We ran HSE06 hybrid DFT on rhombohedral AlGePo [R-3m] and found that its calculated band gap is 0.6 eV. We ran GGA-PBEsol on LiMgAs [F-43m] and found that its lowest optical phonon at the zone centre (negative if imaginary) is 247.9 cm⁻¹, its mean lattice thermal conductivity at 300 K is 10.02 W/(m K) and its mean lattice thermal conductivity at 300 K with a single isotope of each element is 10.19 W/(m K). We ran GGA-PBEsol on monoclinic Ti₂NH [P2₁/m] and found that its formation energy is -1.3 eV per atom. We ran GGA-PBEsol on Ta2WN3 [P-6m2] and found that its density of states within about 0.2 eV of the Fermi level is 0.358 states/eV per atom, its shear modulus (Hill average) is 210.2 GPa, its Young's modulus (Hill average) is 531.5 GPa, its elastic constant C11 is 654.9 GPa, its elastic constant C12 is 202.8 GPa and its elastic constant C13 is 227.7 GPa. When zinc-blende Sn₀.₅Ge₀.₅ ((001) in-plane biaxial strain of +1.5%) is calculated with r2SCAN meta-GGA, the density of states within about 0.2 eV of the Fermi level is 0.019 states/eV per atom, the energy relative to the unstrained cell is 3.382 meV/atom and the mean in-plane stress, positive in tension is 1.326 GPa. When spinel CdCr2Se4 [Fd-3m] is calculated with r2SCAN meta-GGA, the largest atomic moment is 2.96 μB, the magnetisation is 0.44 T and the lead of parallel spins over the best other order is 17 meV per magnetic atom. When it is measured, the saturation magnetisation is 0.448 T (spinel, 4.2 K). We ran DD-r2SCANH with spin-orbit coupling on rhombohedral bismuth trifluoride [R-3] and found that its excess of the least direct gap over the band gap by DD-r2SCANH is 0.34 eV. We ran GGA-PBEsol on Zr2VN3 [P-3m1] (remark: doubtful) and found that its elastic constant C33 is 443.8 GPa, its elastic constant C44 is 200.9 GPa, its Drude plasma energy (mean over directions) is 5.794 eV, its Drude plasma energy (in the basal plane) is 5.685 eV, its Drude plasma energy (along c) is 6.007 eV and its resistivity times mean free path, ρλ (mean over directions) is 8.290 10⁻¹⁶ Ω m². When orthorhombic LaScS₃ [Pnma] is calculated with r2SCAN meta-GGA, the formation energy is -2.4 eV per atom. We ran DFT-LDA on a 2D form of α-molybdenum ditelluride (number of layers: 2) and found that its cleavage energy is 0.2 J/m². We ran PET-OMAD-S (machine-learned potential) on NaCl-type cesium fluoride and found that its shear modulus (Hill average) is 11.07 GPa, its Young's modulus (Hill average) is 29.07 GPa, its elastic constant C11 is 47.88 GPa, its elastic constant C12 is 14.83 GPa, its elastic constant C44 is 8.42 GPa and its highest zone-centre vibration of the computed cell is 141.9 cm⁻¹. When it is measured, the shear modulus is 9.61 GPa (NaCl structure, polycrystal, 298 K, Voigt-Reuss-Hill average of single-crystal constants, from single-crystal elastic constants), the Young's modulus is 25.41 GPa (NaCl structure, polycrystal, 298 K, Voigt-Reuss-Hill average of single-crystal constants, from single-crystal elastic constants), the C11 is 44.06 GPa (NaCl structure, single crystal, 298 K, adiabatic, ultrasonic), the C12 is 13.8 GPa (NaCl structure, single crystal, 298 K, adiabatic, ultrasonic) and the C44 is 7.75 GPa (300 K). When monoclinic Ti₂SnO₆ [C2/m] is calculated with r2SCAN meta-GGA, the density is 4.90 g/cm³, the energy above competing phases is 55 meV/atom and the cohesive energy is 6.08 eV/atom. We ran r2SCAN meta-GGA on a (11-20)-oriented surface of rhombohedral IGZO [R3m] (slab thickness = 6.6 Å) and found that its mean distance to the nearest neighbour is 1.932 Å, its distance between the film's outermost nuclei is 5.197 Å and its shortest distance between two atoms is 1.842 Å. When CrB-type niobium monoboride [Cmcm] is calculated with GGA-PBEsol, the rise of pressure for each kelvin at fixed volume and 300 K by PBEsol is 3.98 MPa/K. We ran GGA-PBEsol on wurtzite cadmium sulfide and found that its lattice constant a is 4.130 Å, its lattice constant c is 6.721 Å, its density is 4.833 g/cm³, its mean distance to the nearest neighbour is 2.525 Å, its shortest distance from S to its first shell of neighbours is 2.525 Å and its longest distance from S to its first shell of neighbours is 2.530 Å. When it is measured, a = 4.136, c = 6.714 Å and the density is 4.83 g/cm³ (hexagonal, 293 K). We ran GGA-PBEsol on alpha-titanium (under 3 GPa) and found that its resistivity times mean free path, ρλ (along c) is 9.497 10⁻¹⁶ Ω m². We ran r2SCAN meta-GGA on tetragonal ordered HgSe₀.₈Te₀.₂ [I-4m2] (uniaxial strain ε = -3% along [001]) and found that its energy relative to the unstrained cell is 1.651 meV/atom and its uniaxial stress, positive in tension is -0.540 GPa. We ran r2SCAN+rVV10 on monoclinic NaNbV₂O₈ [C2/m] and found that its density is 3.45 g/cm³, its energy above competing phases is 23 meV/atom and its cohesive energy is 6.01 eV/atom. When CsBeBN2 [P1] is calculated with r2SCAN+rVV10, the formation energy is -1.1 eV per atom. When tetragonal Ta₃Au₇Cd₆ [P4/mmm] is calculated with DFT-LDA, the magnetic moment is 0.0 μB per atom. We ran GGA-PBE on orthorhombic ScFe₂Si₂ [Pbcm] and found that its density is 5.37 g/cm³, its energy above competing phases is -69 meV/atom and its cohesive energy is 5.31 eV/atom. When orthorhombic Cs₂Se₅ [P2₁2₁2₁] (spin-unpolarized) is calculated with r2SCAN+rVV10, the formation energy is -0.7 eV per atom. We ran r2SCAN meta-GGA on monoclinic Cs₂(NO₃)Cl [Cm] and found that its magnetic moment is 0.0 μB per atom. We ran GGA-PBEsol on zinc-blende InP [F-43m] and found that its elastic constant C44 is 43.29 GPa, its Poisson's ratio (Hill average) is 0.293, its Vickers hardness (empirical estimate) is 4.873 GPa, its longitudinal speed of sound in a polycrystal is 4.801 km/s, its transverse speed of sound in a polycrystal is 2.599 km/s and its elastic Debye temperature is 294.0 K. Experiment gives it a C44 of 46 GPa, a Poisson's ratio of 0.36, a Knoop hardness of 535 kgf/mm² (sphalerite, H15 load), a longitudinal speed of sound of 5.13 km/s (zincblende, 300 K), a transverse speed of sound of 3.1 km/s and a Debye temperature of 321 K (zincblende, 0 K).